Simulation summary

1. Pt7SnGe2 (I4/mmm, #139): r2SCAN permittivity at 633 nm (ε1) -0.73, permittivity at 633 nm (ε2) 25
2. BiMoO4 (Pnc2, #30): r²SCAN+U distance to the next valence band of its spin 0.46 eV
3. CsMgNpF6 (Imma, #74): r²SCAN+U nearest neighbours (Mg–F) 1.99 Å, nearest neighbours (Np–F) 2.35 Å, nearest neighbours (Cs–F) 3.01 Å
4. Ti2TaSn (Fm-3m, #225): r2SCAN density 9.21 g/cm³, energy above competing phases 83 meV/atom, cohesive energy 5.36 eV/atom, states at Fermi level 0.90 per eV per atom
5. SrBiPO6 (P312, #149): r²SCAN+D3(BJ) lowest optical phonon at the zone centre (negative if imaginary) 110.1 cm⁻¹, mean electronic relative permittivity 3.923, long-wavelength refractive index (mean over directions) 1.981, birefringence (extraordinary less ordinary index) -0.378
6. Nb2Pt (I4/mcm), -1.6% biaxial strain in the (001) plane: PBEsol+DMFT largest lasting moment of a d shell in the paramagnet 0.123 μB, largest instantaneous moment of a d shell 1.745 μB, mass enhancement of the quasiparticles 1.110
7. orthorhombic BeSiN2 (Pna21), -0.8% uniaxial strain along [010]: PBEsol lattice constant a 4.985 Å, lattice constant b 5.698 Å, lattice constant c 4.680 Å, density 3.253 g/cm³, mean distance to the nearest neighbour 1.743 Å, shortest distance from N to its first shell of neighbours 1.740 Å [experiment: BeSiN2 (Pna21): a = 4.977, b = 5.747, c = 4.674 Å (diffraction, on the paper's own axes); unstrained BeSiN2 (Pna21): density 3.24 g/cm³ (298 K, X-ray)]
8. Sc11Cu4In9 (Cmmm, #65): r2SCAN electrons per atom (filled shells, Sc 3d) 1.9, band centre from the Fermi level (filled shells, Sc 3d) -1.74 eV, electrons per atom (filled shells, Cu 3d) 9.6, band centre from the Fermi level (filled shells, Cu 3d) -3.66 eV, electrons per atom (filled shells, In 5s) 1.2, band centre from the Fermi level (filled shells, In 5s) -6.08 eV
9. Ba2Pd3CuSn4 (P-4m2, #115): r2SCAN permittivity at 633 nm (ε1) -8.5, permittivity at 633 nm (ε2) 11
10. YNb2Ga4 (I4/mmm): r2SCAN electrons per atom (filled shells, Y 4d) 2.1, band centre from the Fermi level (filled shells, Y 4d) -2.14 eV, electrons per atom (filled shells, Nb 4d) 4.3, band centre from the Fermi level (filled shells, Nb 4d) -1.87 eV, electrons per atom (filled shells, Ga 4s) 1.0, band centre from the Fermi level (filled shells, Ga 4s) -6.81 eV
11. Ti45Se16 (C2/m): r2SCAN log moment slope with log volume 6.83, hydrostatic bulk modulus 128 GPa
12. Zn2Cr2O7 (Cm): r²SCAN+U shifted to the HSE06 gap calculated onset above band gap 0.18 eV, onset of direct absorption at 10 per μm 3.08 eV, direct absorption at 589 nm 0.00 per μm, efficiency of an ideal solar cell 0.5 μm thick by direct absorption 16.2 %
13. CaZn6Al (P4/mmm, #123): r2SCAN calculated band gap 0.00 eV
14. wurtzite BP (P63mc), holes: PBEsol on HSE06 bands+SOC conductivity mass at 300 K (a) 0.41 m_e, conductivity mass at 300 K (c) 0.57 m_e
15. Al4AsP3 (Pmm2): PBEsol lowest optical phonon at the zone centre (negative if imaginary) 95.67 cm⁻¹, mean electronic relative permittivity 8.598, long-wavelength refractive index (mean over directions) 2.932
16. Ca3Mn2N4 (C2/m, #12): r2SCAN elastic constant (C46) -9.8 GPa